{"formula": "CaGa₂O₄", "sg": "P2₁/m, #11", "case": "fixed CaAl₂O₄ cell", "xc": "r2SCAN", "remark": "without LO-TO splitting", "highest phonon wavenumber at q = 0 (without LO–TO splitting) [cm⁻¹]": 804}
{"formula": "AgAlSTe", "sg": "I2₁2₁2₁, #24", "xc": "r2SCAN+rVV10", "remark": "has imaginary modes; without LO-TO splitting", "highest phonon wavenumber at q = 0 (without LO–TO splitting) [cm⁻¹]": 422}
{"formula": "Sc3In3GaN7", "sg": "R3m", "xc": "PET-OMAD-S (machine-learned potential)", "remark": "without LO-TO splitting", "highest phonon wavenumber at q = 0 (without LO–TO splitting) [cm⁻¹]": 621}
{"formula": "rock-salt ScN", "sg": "Fm-3m", "case": "-0.5% biaxial strain in the (001) plane", "xc": "MACE-MPA-0 (machine-learned potential)", "remark": "without LO-TO splitting", "highest phonon wavenumber at q = 0 (without LO–TO splitting) [cm⁻¹]": 301, "experiment": "ScN (Fm-3m): highest zone-centre phonon 340.7 cm⁻¹ (film, spectroscopic ellipsometry)"}